First-principles data

At the r²SCAN with HSE06 band edges level, Te$_{Bi}$ in Bi$_2$TeO$_6$ (P2$_1$/c) (chemical potentials set by the host's decomposition products) (remark: further charges may be stable) shows a midgap formation energy of 1.21 eV. According to HSE06 + spin-orbit coupling, Hg$_2$CdTe$_2$S (Cmc2$_1$) has a σ$_{aa}$/τ at zero doping and T = 300 K of 0.00012 ×10¹⁸ per Ω m s, a σ$_{aa}$/τ at zero doping and T = 600 K of 0.035 ×10¹⁸ per Ω m s, a σ$_{aa}$/τ at zero doping and T = 900 K of 0.28 ×10¹⁸ per Ω m s, an undoped conductivity σ along lattice vector b divided by scattering time τ at 300 K of 0.00011 ×10¹⁸ per Ω m s, an undoped conductivity σ along lattice vector b divided by scattering time τ at 600 K of 0.032 ×10¹⁸ per Ω m s and an undoped conductivity σ along lattice vector b divided by scattering time τ at 900 K of 0.26 ×10¹⁸ per Ω m s. At the HSE06+D3 level, oxygen difluoride (OF$_2$) (Pnma) shows a theoretical min. direct gap of 6.27 eV, a calculated density of 1.74 g/cc and an energy relative to the most stable decomposition products of 75 meV/atom. According to HSE06 + spin-orbit coupling, the interface of In$_{0.0625}$Al$_{0.9375}$As$_{0.6875}$P$_{0.3125}$ with germanium, strained to Ge (110) (remark: this method failed a lab check: barrier for electrons) has a conduction band discontinuity ΔE$_c$ (positive if higher in Ge) of 0.019 eV. At the r²SCAN+rVV10 level, a film of Nb$_2$Se(001) on ruthenium aluminide (110) shows a work per unit area to separate the interface into two free surfaces of 2.19 J m-2, a closest atomic contact across the interface of 2.52 Å and a ΔΦ (Nb$_2$Se relative to RuAl) of -1.13 eV. At the r2SCAN level, Zr$_4$Ir$_2$Co (R$\bar{3}$m) shows a density of states within about 0.2 eV of the Fermi energy of 0.518 states/eV per atom, a spin polarization near E$_F$ of 29.58 % and a maximum site-projected spin moment of 1.504 μB. At the r2SCAN level, zirconium disilicide (ZrSi$_2$) (Cmmm) shows a zirconium 4d density of states at the Fermi energy per eV per zirconium atom of 0.48 and a silicon 3p density of states at the Fermi energy per eV per silicon atom of 0.13. According to r²SCAN + spin-orbit coupling, positive charge carriers (holes) in AgBiMo$_4$O$_{14}$ (I4) (remark: The holes are so heavy that they may hop rather than move in bands, which the calculation assumes) has a thermopower S with 1e+18 carriers/cm³ at 600 K of 760 uV/K, a thermopower S with 1e+19 carriers/cm³ at 600 K of 562 uV/K, a thermopower S with 1e+20 carriers/cm³ at 600 K of 362 uV/K and a thermopower S with 1e+21 carriers/cm³ at 600 K of 153 uV/K. At the PET-MAD-S 1.6 (machine-learned potential) level, niobium monoselenide (NbSe) (P6$_3$/mmc) shows a lowest Γ-point phonon frequency excluding acoustic modes (imaginary reported as negative) of 128.9 cm^-1. At the r2SCAN level, In2Ga2Sn (C2/m) shows a nearest-neighbour spacing d(Ga–Ga) of 2.74 Å, a d$_{NN}$(In–Ga) of 3.01 Å and a d$_{NN}$(In–Sn) of 3.22 Å. In experiments on Zn3(BO3)2 (phase not stated), the refractive index is 1.669 (at 589 nm, least principal value). At the HSE06 level, Zn3(BO3)2 (C2/c) shows a high-frequency dielectric constant ε$_∞$ of 2.89, an index of refraction (n) of 1.70, an optical anisotropy Δn of 0.101, a reflectance in the transparent region below the gap of 0.067 and an electronic contribution to the polarizability of 11.3 Å³ per formula unit. At the r2SCAN level, hydroxylborite (Mg$_3$(BO$_3$)(OH)$_3$) shows an rms thermal displacement of Mg atoms parallel to c at 298 K of 0.074 Å, a u$_{rms}$,⊥c(Mg, 298 K) of 0.074 Å, an rms thermal displacement of H atoms parallel to c at 298 K of 0.194 Å, a u$_{rms}$,⊥c(H, 298 K) of 0.155 Å, an rms thermal displacement of B atoms parallel to c at 298 K of 0.072 Å and a u$_{rms}$,⊥c(B, 298 K) of 0.064 Å. According to r²SCAN+rVV10, C$_{12}$H$_{15}$N$_5$O$_5$ (P$\bar{1}$) has an E$_{hull}$ of 290 meV/atom, an atomisation energy per atom of 4.73 eV per atom and a calculated density of 1.61 g/cc. At the PBE0 level, brownmillerite Sr$_2$Co$_2$O$_5$ (Ima2) shows a theoretical min. direct gap of 3.47 eV. At the r²SCAN + spin-orbit coupling level, positive charge carriers (holes) in strontium monofluorophosphate (SrPO$_3$F) (P2$_1$/c) (remark: The holes are so heavy that they may hop rather than move in bands, which the calculation assumes) shows a thermopower S with 1e+18 carriers/cm³ at 300 K of 768 uV/K, a thermopower S with 1e+19 carriers/cm³ at 300 K of 570 uV/K, a thermopower S with 1e+20 carriers/cm³ at 300 K of 372 uV/K and a thermopower S with 1e+21 carriers/cm³ at 300 K of 177 uV/K. According to LDA, Cd$_2$AsI (I$\bar{4}$2d) has a cell volume per atom of 31.8 A^3/atom. In the lab, LaCoO3 (R-3c) shows a formation enthalpy of -1232 kJ/mol (powder, 298.15 K, acid solution calorimetry). According to LDA, rhombohedral perovskite lanthanum cobaltate (remark: doubtful: it includes the strain energy of another functional's geometry) has a formation enthalpy of -2.66 eV per atom. According to PBEsol, Sc$_2$CO (R$\bar{3}$m) has a lowest Γ-point phonon frequency excluding acoustic modes (imaginary reported as negative) of 80.83 cm^-1. According to r2SCAN, the (2$\bar{1}$$\bar{1}$3) IrPtSb$_3$ surface (R$\bar{3}$) has a work function φ of 4.56 eV. At the r2SCAN level, MnPdCu$_6$ (P$\bar{6}$m2) shows an unscreened plasma energy of the conduction electrons of 5.82 eV, a smallest eigenvalue of the unscreened plasma frequency tensor of 5.19 eV, a negative of the ratio of the real to the imaginary part of the permittivity at 633 nm of 0.34, an α$_s$ (opaque sample) of 31 %, a daylight transmission at 10 nm thickness of 24 % and a spectral width of the indefinite-permittivity range of 0.00 eV. At the r2SCAN level, SrRuSn2 (P21/m) shows a real part of the dielectric function at 633 nm of 1.5 and an imaginary permittivity ε″ at 633 nm of 16. According to r2SCAN, V$_{Zr}^{×}$ (next to 1 S, 4 Se and 1 Te) in a sheet of Zr$_3$S$_2$Se$_3$Te (27-atom supercell, elemental reference states) has a formation enthalpy of 5.68 eV. At the HSE06 + spin-orbit coupling level, holes in MgBeTe2 (I-42d) shows a thermopower S with 1e+18 carriers/cm³ at 300 K of 476 uV/K, a thermopower S with 1e+19 carriers/cm³ at 300 K of 285 uV/K, a thermopower S with 1e+20 carriers/cm³ at 300 K of 123 uV/K and a thermopower S with 1e+21 carriers/cm³ at 300 K of 36 uV/K. At the HSE06 + spin-orbit coupling level, conduction electrons in ordered Sn$_{0.875}$Ge$_{0.125}$O$_2$ (Immm) shows a thermopower S with 1e+18 carriers/cm³ at 600 K of -397 uV/K, a thermopower S with 1e+19 carriers/cm³ at 600 K of -207 uV/K and a thermopower S with 1e+20 carriers/cm³ at 600 K of -66 uV/K.